First-principles data

1. tetragonal IrPdP (P4/nmm): r2SCAN energy above hull 18 meV/atom, cohesive energy 5.38 eV/atom, states at Fermi level 0.16 per eV per atom, unenhanced Sommerfeld coefficient 1.14 mJ/(mol K²), density 12.3 g/cm³, formation energy with spin-orbit coupling -0.485 eV/atom
2. tetragonal Ta2CoB2 (P4/mbm): PBEsol+DMFT at 600 K with a fixed double counting magnetic ions' share of the states at the poorer edge of the gap by DMFT, taken as 0 if there is no gap or a wide band sets it 0.00 %, electronic heat capacity coefficient by DMFT 43.0 mJ/(mol K²)
3. trigonal Sc2MoO6 (P321): a learned potential, harmonic, on a structure that the potential relaxed and DFT didn't ratio of the lowest phonon gap's upper edge to its lower (1 if there is no gap) by a learned potential 1, zero-point energy by a learned potential 72.1 meV per atom, vibrational entropy at 298 K by a learned potential 153.9 J/(mol K)
4. trigonal Ce2UO6 (P-3m1): r²SCAN+U energy above hull 0.0 meV/atom, states at Fermi level 0.56 per eV per atom, unenhanced Sommerfeld coefficient 11.97 mJ/(mol K²), density 8.32 g/cm³, states at Fermi level with spin-orbit coupling 0.57 per eV per atom
5. tetragonal YCo2Rh2B4 (P4_2mc): r2SCAN energy above hull 81 meV/atom, cohesive energy 5.96 eV/atom, states at Fermi level 0.29 per eV per atom, unenhanced Sommerfeld coefficient 6.21 mJ/(mol K²), density 7.83 g/cm³
6. tetragonal TbMn2Si2 (I4/mmm): r2SCAN heat capacity at constant pressure at 300 K 116.0 J/(mol K), specific heat at 300 K 0.357 J/(g K), electrons part of heat capacity 2.0 J/(mol K)
7. hexagonal Pu3Br3F5 (P-62m): r²SCAN+U energy above hull 89 meV/atom, states at Fermi level 0.89 per eV per atom, unenhanced Sommerfeld coefficient 23.0 mJ/(mol K²), density 6.49 g/cm³, states at Fermi level with spin-orbit coupling 0.88 per eV per atom
8. rhombohedral Sc4MgPdZn2 (R-3m): r2SCAN energy above hull 21 meV/atom, cohesive energy 3.54 eV/atom, states at Fermi level 0.64 per eV per atom, unenhanced Sommerfeld coefficient 12.16 mJ/(mol K²), density 4.75 g/cm³
9. orthorhombic Na2CdCl4 (Pbam): r2SCAN isochoric heat capacity (50 K) 63.7 J/(mol K), isochoric heat capacity (100 K) 124.6 J/(mol K), isochoric heat capacity (200 K) 158.9 J/(mol K), isochoric heat capacity (298 K) 167.3 J/(mol K), isochoric heat capacity (600 K) 172.9 J/(mol K), isochoric heat capacity (1000 K) 173.6 J/(mol K)
10. a-SiO2-SrO (39 mol% SrO, balance SiO2): r²SCAN+rVV10 (remark: a learned potential made the glass) vibrational entropy at 300 K 2.21 k_B per atom, zero-point energy 86.5 meV/atom
11. epsilon-FeSi-type nickel monosilicide (NiSi), [111] axis strained uniaxially by -1.2%: PBEsol+DMFT electronic heat capacity coefficient γ 1.374 mJ/(mol K²) [measured: unstrained NiSi (Pnma): Sommerfeld coefficient 1.73 mJ/(mol K²)]
12. Ni5Al3 co-doped with Fe (5 of 15 Ni sites) and In (4 of 9 Al sites): r2SCAN (remark: it fails the test of stability) volume change on forming from the elements -11.2 %, heat of formation -0.193 eV/atom, energy above competing phases 0.18 eV/atom